First-principles data

* Cu3 Li1 Zn2 (space group P$\bar{3}$m1, #164): PET-OMAD, quasi-harmonic to first order, at constant pressure, on a structure that the potential relaxed and DFT didn't molar heat capacity C$_{p}$ at room temperature using a machine-learning force field 144.0 J/(mol K)
* Cs2HgCl4 (space group Ama2): PET-MAD, harmonic, on a structure that the potential relaxed and DFT didn't MLIP ratio of the top to the bottom of the first phonon gap (1 if gapless) 1.16, ZPE (MLIP) 17.9 meV per atom, vibrational entropy at 298 K from a machine-learning potential 361.9 J/(mol K)
* rock-salt strontium oxide (SrO) (space group Fm$\bar{3}$m, #225), pressure: 9 GPa: PBEsol linear CTE α$_{avg}$ (300 K) 7.774 10⁻⁶/K, Grüneisen constant γ at room temperature 1.339, constant-pressure heat capacity at room temperature 44.14 J/(mol K), standard entropy at 298.15 K 49.60 J/(mol K) [measured: SrO (Fm-3m) at ambient pressure: linear thermal expansion coefficient 13.9 10⁻⁶/K (293 to 1473 K), Grüneisen parameter 1.74, heat capacity 44.736 J/(mol K) (298 K, from polynomial fit against temperature), standard entropy 54.9 J/(mol K) (298 K)]
* omega-phase titanium (Ti), pressure: 6 GPa: PBEsol softest optical mode frequency at q = 0 (negative if unstable) 140.7 1/cm, linear CTE α$_{avg}$ (300 K) 6.708 10⁻⁶/K, linear thermal expansion coefficient perpendicular to the c axis at room temperature 8.671 10⁻⁶/K, linear expansion coefficient α$_{∥c}$ at room temperature 2.781 10⁻⁶/K, Grüneisen constant γ at room temperature 1.121, constant-pressure heat capacity at room temperature 23.84 J/(mol K) [measured: Ti (P6/mmm) at ambient pressure: linear thermal expansion coefficient 8.36 10⁻⁶/K (polycrystal, 300 K, X-ray diffraction), linear thermal expansion coefficient 8.44 10⁻⁶/K (polycrystal, in the basal plane, 300 K, X-ray diffraction), linear thermal expansion coefficient 8.25 10⁻⁶/K (polycrystal, along c, 300 K, X-ray diffraction); Ti (P63/mmc) at ambient pressure: Grüneisen parameter 1.18; Ti (α (hcp), P63/mmc) at ambient pressure: heat capacity 25.3 J/(mol K) (273 to 373 K)]